First-principles data

Formula & Symmetry & Theory & Result & experimental value \\
\hline
3R-molybdenum disulfide & R3m & r2SCAN+rVV10 & hole mass (in the ab plane) 0.70 m_e; hole mass (along c) 0.87 m_e & MoS2 (2H, P63/mmc): hole mass 0.8 m_e (in the basal plane, 20 K, ARPES) \\
orthorhombic NaCaMnO₄ & Cmcm & r2SCAN+U & hole mass (along a) 4.2 m_e; hole mass (along b) 19 m_e & - \\
monoclinic silver cyanate & P2₁/m & r2SCAN+rVV10 & hole mass (along b) 1.2 m_e; hole mass (at 43° from a) 1.2 m_e; hole mass (at 43° from the normal to the ab plane) 6.0 m_e & - \\
trigonal LiYBe₂H₈ & P3̄m1 & r²SCAN & hole mass (in the ab plane) 0.95 m_e; hole mass (along c) 1.4 m_e & - \\
orthorhombic KTl₂PO₄ & Pmn2₁ & r2SCAN+rVV10 & hole mass (along c) 0.46 m_e; hole mass (along a) 0.54 m_e; hole mass (along b) 2.5 m_e & - \\
monoclinic MgNpS₃ & P2₁/m & r²SCAN & hole mass (at 8° from [10−1]) 0.21 m_e; hole mass (along b) 0.64 m_e; hole mass (at 10° from [101]) 0.90 m_e & - \\
trigonal KHgScCl₆ & P3̄1c & r2SCAN+rVV10 & hole mass (in the ab plane) 6.8 m_e & - \\
hexagonal Ag₂HfF₆ & P6̄2m & r²SCAN & hole mass (in the ab plane) 8.9 m_e; hole mass (along c) 47 m_e & - \\
trigonal CdGeTeO₆ & P3̄1c & r²SCAN & hole mass (in the ab plane) 6.1 m_e; hole mass (along c) 3.0 m_e & - \\
orthorhombic La₂NCl₃ & Ibam & r²SCAN & hole mass (along b) 1.7 m_e; hole mass (along a) 2.1 m_e; hole mass (along c) 4.2 m_e & - \\
triclinic V₄OF₁₁ & P1 & r2SCAN+U & hole mass (at 9° from b) 10 m_e; hole mass (at 29° from [10−1]) 19 m_e; hole mass (at 11° from [1−11]) 35 m_e & - \\
orthorhombic ZnP & Pbca & r²SCAN & hole mass (along c) 0.27 m_e; hole mass (along a) 0.38 m_e; hole mass (along b) 0.88 m_e & - \\
monoclinic LiTl₂VCl₆ & C2/m & r2SCAN+U+rVV10 & hole mass (along b) 1.9 m_e; hole mass (at 17° from c) 32 m_e & - \\
monoclinic LiTl₂PaSe₄ & P2/m & r2SCAN+rVV10 & hole mass (at 2° from the normal to the ab plane) 0.34 m_e; hole mass (along b) 1.6 m_e; hole mass (at 2° from a) 2.1 m_e & - \\
hexagonal yttrium scandate & P6₃cm & r²SCAN & hole mass (in the ab plane) 4.6 m_e; hole mass (along c) 1.2 m_e & - \\
triclinic C₁₆H₁₇N₃O₂ & P1̄ & r2SCAN+rVV10 & hole mass (at 4° from a) 5.6 m_e; hole mass (at 8° from c) 28 m_e & - \\
monoclinic Li₂TbSbSe₄ & P2/m & r²SCAN & hole mass (at 17° from c) 0.15 m_e; hole mass (at 17° from the normal to the bc plane) 0.57 m_e; hole mass (along b) 0.83 m_e & - \\
tetragonal AuInSe₂ & P4̄2₁m & r2SCAN+rVV10 & hole mass (in the ab plane) 1.2 m_e; hole mass (along c) 0.83 m_e & - \\
tetragonal calcium indium sulfide & P4₁22 & r²SCAN & hole mass (in the ab plane) 1.7 m_e; hole mass (along c) 2.1 m_e & - \\
monoclinic Na₃Cd₂TcO₆ & C2/m & r²SCAN & hole mass (along a) 2.5 m_e; hole mass (along b) 3.2 m_e; hole mass (normal to the ab plane) 42 m_e & - \\
monoclinic Rb₂ScPuTe₄ & P2/m & r2SCAN+rVV10 & hole mass (at 2° from a) 0.31 m_e; hole mass (along b) 1.1 m_e; hole mass (at 2° from the normal to the ab plane) 6.1 m_e & - \\
orthorhombic NaZnSiO₃(OH) & P2₁2₁2₁ & r²SCAN & hole mass (along c) 1.9 m_e; hole mass (along b) 3.3 m_e; hole mass (along a) 8.1 m_e & - \\
monoclinic K₃Gd₃P₄S₁₆ & C2/c & r2SCAN+rVV10 & hole mass (along a) 3.2 m_e; hole mass (along b) 9.2 m_e; hole mass (along c) 12 m_e & - \\
RbRhF4 & I4/mcm & r²SCAN & hole mass (in the ab plane) 3.2 m_e; hole mass (along c) 40 m_e & - \\